Calculated properties

Q: What does r2SCAN+rVV10 give for Ge2SCl2 (Cmcm)?
A: The net magnetic moment μ is 0.00 Bohr magnetons per atom.

Q: What does r²SCAN give for rutile titania (P4$_{2}$/mnm, tetragonal)?
A: The theoretical density is 4.25 g/cm3, the decomposition energy (negative if stable) is 14 meV atom⁻¹ and the cohesive energy E$_{c}$ is 6.77 eV per atom.
In experiments on it, the density is 4.24 g/cm³ (rutile, specific gravity) and the cohesive energy is 458 kcal/mol (rutile).

Task: estimate the GGA-PBEsol result for half-Heusler CdLiSb.
Answer: V/N 24.2 Å³/atom

Q: What does PET-OMat-S (machine-learned potential) give for CoCu3 (Pm-3m)?
A: The min. optical phonon freq. at Γ (imag. as negative) is 167.3 cm⁻¹.

Q: What does r2SCAN+D4 give for C4H6S6 (C2)?
A: The theoretical density is 1.57 g/cm3 and the decomposition energy (negative if stable) is 156 meV atom⁻¹.

Task: estimate the PET-MAD result for Th2IrGe2 (C2/m).
Answer: thermal pressure coefficient at room temperature from a machine-learning potential 2.81 MPa/K

Q: What does r²SCAN give for Li5Mn4Ni3Sn4 (P-43m)?
A: The theoretical density is 6.36 g/cm3, the decomposition energy (negative if stable) is 43 meV atom⁻¹, the cohesive energy E$_{c}$ is 3.26 eV per atom and the density of states at the Fermi level is 0.17 per eV per atom.

Task: estimate the r²SCAN result for BiO$_{6}$W$_{2}$ (P4/mmm, tetragonal).
Answer: V/N 13.3 Å³/atom

Task: estimate the r²SCAN result for AlBeRe$_{2}$ (P4mm, tetragonal).
Answer: V/N 13.0 Å³/atom

Task: estimate the GGA-PBE result for Cr3As (Pm-3n).
Answer: bulk modulus B 235 GPa

Task: estimate the GGA-PBE result for ordered InSb$_{0.5}$As$_{0.5}$ (P-4m2, tetragonal).
Answer: V/N 33.0 Å³/atom

Q: What does PBEsol with the coupling to phonons, with spin-orbit coupling give for MgRa$_{2}$ (I4/mmm, tetragonal)?
A: The electronic specific heat coefficient γ including spin-orbit coupling is 9.71 mJ/(mol K²).

Task: estimate the r2SCAN, averaged at 300 K result for AgCa$_{2}$O$_{10}$Ta$_{3}$ (I-4m2, tetragonal).
Answer: ⟨m$_{h}$*⟩ 6.11 m_0

Task: estimate the GGA-PBE result for rock-salt indium(III) phosphide.
Answer: density of states N(E) averaged over approximately E$_{F}$ ± 0.2 eV 0.551 states/eV per atom, VRH shear modulus G 37.08 GPa, E$_{VRH}$ 95.43 GPa, c$_{11}$ 148.2 GPa, c$_{12}$ 37.76 GPa and c$_{44}$ 28.25 GPa
When InP (F-43m) is measured, the shear modulus is 34 GPa and the Young's modulus is 89 GPa.

Q: What does GGA-PBEsol give for NaRh$_{2}$Si$_{2}$ (I4/mmm, tetragonal)?
A: The theoretical density is 5.93 g/cm3 and the density of states at the Fermi level is 0.41 per eV per atom.

Q: What does r²SCAN give for KO$_{5}$TeV (P2$_{1}$/c, monoclinic) (nonmagnetic calculation)?
A: The V/N is 16.6 Å³/atom.
Measurements on KO5TeV (P21/c) find a volume of 15.41 Å³/atom (293 K, diffraction).

Task: estimate the HSE result for NaBiS2 (C2/c).
Answer: calculated lowest direct bandgap 1.34 eV
In experiments on NaBiS2 (alloy, Fm-3m), the band gap is 1.4 eV (nanostructure, optical absorption).

Q: What does PET-OMAD-S (machine-learned potential) give for bcc elemental rubidium (P = 2 GPa)?
A: The VRH shear modulus G is 1.71 GPa, the E$_{VRH}$ is 4.80 GPa, the c$_{11}$ is 9.52 GPa, the c$_{12}$ is 7.88 GPa, the c$_{44}$ is 2.77 GPa and the Poisson's ratio from the Hill-averaged bulk and shear moduli is 0.405.
As measured, Rb (Im-3m) at ambient pressure has a C12 of 2.44 GPa (single crystal, 298 K). As measured, Rb (bcc, Im-3m) at ambient pressure has a shear modulus of 0.91 GPa, a Young's modulus of 2.35 GPa (300 K, annealed) and a Poisson's ratio of 0.3 (298 K). As measured, Rb (cubic, Im-3m) at ambient pressure has a C11 of 2.96 GPa (single crystal, 170 K) and a C44 of 1.71 GPa (single crystal, 170 K).

Q: What does r2SCAN+U give for thortveitite-type manganous pyrophosphate?
A: The highest magnetic moment on any atom is 4.26 Bohr magnetons, the μ$_{0M}$ is 0.00 T and the energy advantage of parallel spin alignment over the best alternative arrangement is -3 meV per magnetic atom.

Task: estimate the PBEsol, at 300 K with vibrations result for GaMo$_{3}$Sc$_{2}$Si$_{3}$ (P-1, triclinic).
Answer: vibrationally corrected PBEsol equilibrium volume at room temperature 15.67 Å³/atom

Q: What does r2SCAN, at 0 K, by one route give for F$_{8}$Lu$_{2}$Pb (C2/m, monoclinic)?
A: The spontaneous polarisation is 0.0 μC/cm2.

Q: What does r²SCAN give for NaMgH$_{3}$ (sodium magnesium hydride) (Pm-3m, cubic)?
A: The E$_{form}$ is -0.28 eV per atom.
Experimentally, NaMgH3 (Pnma) has a formation enthalpy of -145 kJ/mol (from hydrogen's equilibrium pressures).

Task: estimate the r²SCAN result for PbO2 (Pnma).
Answer: net magnetic moment μ 0.00 Bohr magnetons per atom

Task: estimate the r²SCAN result for BLiSi$_{2}$ (P2$_{1}$2$_{1}$2$_{1}$, orthorhombic) (nonmagnetic calculation).
Answer: E$_{form}$ -0.08 eV per atom

Task: estimate the GGA-PBEsol result for CsCl-type MoTa.
Answer: density of states N(E) averaged over approximately E$_{F}$ ± 0.4 eV 0.657 states/eV per atom, VRH shear modulus G 89.02 GPa, E$_{VRH}$ 238.6 GPa, highest Gamma-point phonon wavenumber of the calculated cell 229.5 cm⁻¹, ΔE$_{mix}$ vs. Im-3m Mo and Im-3m Ta -191.4 meV atom⁻¹ and Poisson's ratio from the Hill-averaged bulk and shear moduli 0.340

Task: estimate the r²SCAN result for PtO (platinum monoxide) (P4$_{2}$/mmc, tetragonal).
Answer: theoretical density 13.61 g/cm3, decomposition energy (negative if stable) 106 meV atom⁻¹, cohesive energy E$_{c}$ 4.66 eV per atom and density of states at the Fermi level 0.12 per eV per atom
In the lab, it shows a density of 14.1 g/cm³ (tetragonal, 298 K).

Q: What does MACE-MPA-0 (machine-learned potential) give for Mg$_{2}$SnO$_{4}$ (magnesium orthostannate) (P-3m1, trigonal)?
A: The min. optical phonon freq. at Γ (imag. as negative) is -62.95 cm⁻¹.

Task: estimate the the learned potential PET-OMATPES, at its own relaxed structure and not DFT's result for CaFeSb$_{6}$Th$_{2}$ (C2, monoclinic).
Answer: equilibrium volume predicted by a machine-learned interatomic potential 28.03 Å³/atom, MLIP formation energy (MLIP-relaxed structures) -0.710 eV per atom and energy relative to competing phases from a machine-learning potential at its own optimized geometries 69 meV atom⁻¹

Q: What does r2SCAN+rVV10 give for Mg$_{4}$O$_{18}$Rb$_{3}$Sb$_{5}$ (C2, monoclinic) (nonmagnetic calculation)?
A: The bulk modulus B is 56 GPa.

Task: estimate the r2SCAN+rVV10 with independent particles and r2SCAN+rVV10's gap, where absorption reaches 1 per μm result for Na5MgSnSb (Pmmn).
Answer: absorption onset (α = 1 μm⁻¹) 0.76 eV

Q: What does r²SCAN give for D022 niobium trialuminide?
A: The density of states N(E) averaged over approximately E$_{F}$ ± 0.2 eV is 0.116 states/eV per atom, the VRH shear modulus G is 115.3 GPa, the E$_{VRH}$ is 269.9 GPa, the c$_{11}$ is 265.5 GPa, the c$_{12}$ is 100.6 GPa and the c$_{13}$ is 51.07 GPa.

Task: estimate the r2SCAN+rVV10 result for O3-NaScO2 (R-3m).
Answer: V/N 11.5 Å³/atom
In experiments on it, the volume is 11.77 Å³/atom (diffraction).